Laboratory data

La(OH)3 (P63/m, Z = 2) | measured | volume of the unit cell 143.1 Å³
La10Si8O3 (P6/mmm, Z = 1, 298 K, diffraction) | measured | volume of the unit cell 488.2 Å³
Er2Be2SiO7 (tetragonal, P-421m, Z = 2, 4 K, neutron powder diffraction) | measured | volume of the unit cell 250.2 Å³
NpAsTe (ZrSiS type, P4/nmm, Z = 2) | measured | volume of the unit cell 160.7 Å³
RbNiCl3 (P63/mmc, Z = 2, 298 K) | measured | volume of the unit cell 246.8 Å³
C12H6BN2S2 (P-1, 46 atoms per cell, 173 K, diffraction) | measured | volume of the unit cell 576.2 Å³
Li2NiGe3O8 (P4332, Z = 4, diffraction) | measured | volume of the unit cell 551.1 Å³
CdO (sodium chloride structure, Fm-3m, 8 atoms per cell, 298 K) | measured | volume of the unit cell 103.2 Å³
UIr2 (MgCu2 type, Fd-3m, 24 atoms per cell) | measured | volume of the unit cell 421.2 Å³
Hf4N3 (ζ, R-3m, hexagonal axes, 21 atoms per cell, X-ray powder diffraction) | measured | volume of the unit cell 278.4 Å³
LuNi2 (Fd-3m, Z = 8, diffraction) | measured | volume of the unit cell 355.3 Å³
SrF2 (cubic, Fm-3m, Z = 4, 300 K) | measured | volume of the unit cell 195.1 Å³